First-principles data

- chalcopyrite-type CuPN2(101)/rhombohedral Ba2PCl(10-14) interface: r2SCAN+rVV10 work of separation 2.00 J/m², shortest distance across 2.16 Å, interface dipole 2.65 eV
- AlMoNb14 (P4/mmm, tetragonal): r2SCAN states at the Fermi level 1.11 per eV per atom
- C28H24N2O4S4 (P-1, triclinic): r2SCAN+rVV10 shifted to the HSE06 gap refractive index at 589 nm (at 48° from b) 1.06, refractive index at 589 nm (at 43° from a) 1.37, refractive index at 589 nm (at 19° from c) 2.08
- In8Zr16CN8 (P3m1, trigonal), no spin: r2SCAN formation energy -1.2 eV/atom
- C15H13F (Cc, monoclinic): HSE06 calculated least direct gap 4.25 eV, calculated band gap with spin-orbit coupling 4.23 eV
- AgLuS2 (I41md, tetragonal): HSEsol calculated band gap 1.9 eV
- Ca2GeBr6 (P-31m, trigonal): r2SCAN with spin–orbit coupling valence spin splitting 0.00 meV, valence spin splitting coefficient α 0.00 eV Å, conduction spin splitting 0.00 meV, conduction spin splitting coefficient α 0.00 eV Å
- NbTaSn2S4 (P-6m2, hexagonal): r2SCAN states at the Fermi level 0.27 per eV per atom
- AgKO (I4/mmm, tetragonal), N_O defect: r2SCAN with HSE06 band edges unpaired electrons (charge 0) 1, unpaired electrons (charge -1) 0.00
- (111)-oriented CuAl2-type Cr2B surface, no spin: r2SCAN work function 4.4 eV; vs observed: Cr2B (Fddd): work function 2.46 eV (extrapolated to 0 K from linear high-temperature dependence)
- Ba5Sb2OS (P4/mmm, tetragonal): r2SCAN+rVV10 nearest neighbours (Ba–O) 2.57 Å, nearest neighbours (Ba–S) 3.02 Å, nearest neighbours (Ba–Sb) 3.57 Å
- Fd-3m YIr2(100) on I-42m Cu2ZnGeSe4(001): r2SCAN+rVV10 shortest distance across 2.53 Å, interface dipole -1.34 eV
- anti-CdCl2-type Cs2O (R-3m, rhombohedral): PBE0@PBE calculated smallest direct gap 3.635 eV; vs observed: smallest direct gap 2.2 eV (powder, 4.2 K, optical absorption)
- Zn2MnSrBaAs2O2 (I4mm, tetragonal), +1% biaxial strain in the (001) plane, other dimensions held: HSE06 calculated band gap 0.0 eV
- Rh2MnCr (P4/mmm, tetragonal): r2SCAN reflectance (450 nm) 64 %, reflectance (550 nm) 59 %, reflectance (633 nm) 58 %, reflectance (650 nm) 57 %
- OsBa2N4 (P21/m, monoclinic): r2SCAN nearest neighbours (Os–N) 1.78 Å, nearest neighbours (Ba–N) 2.74 Å
- rock-salt SnTe (Fm-3m), -1.5% uniaxial strain along [001]: HISS calculated smallest direct gap 0.284 eV; vs observed: unstrained SnTe (rock-salt, Fm-3m): band gap 0.3 eV (0 K, direct)
- BaCu2As2O8 (P21/c, monoclinic): r2SCAN shifted to the HSE06 gap refractive index at 589 nm (along b) 1.81, refractive index at 589 nm (nearly perpendicular to the bc plane) 1.82, refractive index at 589 nm (at 7° from c) 1.85
- In4Ba3Ge2 (C2/m, monoclinic): r2SCAN field gradient Vzz (Ge) -5.84 ×10²¹ V/m², field gradient's asymmetry (Ge) 0.04, quadrupole coupling size (Ge) 27.7 MHz, highest NQR line (Ge) 4.61 MHz
- VCo5Ir6 (Immm): r2SCAN field gradient Vzz (V) -1.32 ×10²¹ V/m², field gradient's asymmetry (V) 0.18, quadrupole coupling size (V) 1.66 MHz, highest NQR line (V) 0.355 MHz
- Nb2TaSi6 (C222, orthorhombic): r2SCAN states at the Fermi level 0.33 per eV per atom
- Ga3Pt4TaY2 (P-4m2, tetragonal): r2SCAN nearest neighbours (Pt–Ga) 2.46 Å, nearest neighbours (Ta–Pt) 2.59 Å, nearest neighbours (Y–Ga) 3.14 Å
- WP2 (Cmc21, orthorhombic): r2SCAN with spin–orbit coupling (remark: The undoped crystal's own electrons and holes change the coefficient by 10 μV/K or more up to 10²¹ per cm³ at 300 K, up to 10²¹ at 600 K and up to 10²¹ at 900 K, and the second set's often at heavier doping and lower temperature too. Those values hang on the overlap, and on giving electrons and holes the same relaxation time. r2SCAN can close a real gap. HSE06 gives these bands no gap) undoped conductivity over relaxation time (c, 300 K) 140 ×10¹⁸ per Ω m s, undoped conductivity over relaxation time (c, 600 K) 140 ×10¹⁸ per Ω m s, undoped conductivity over relaxation time (c, 900 K) 140 ×10¹⁸ per Ω m s
- PtCuO3 (Cmmm, orthorhombic): PBEsol density of states within about 0.2 eV of the Fermi level 0.489 states/eV per atom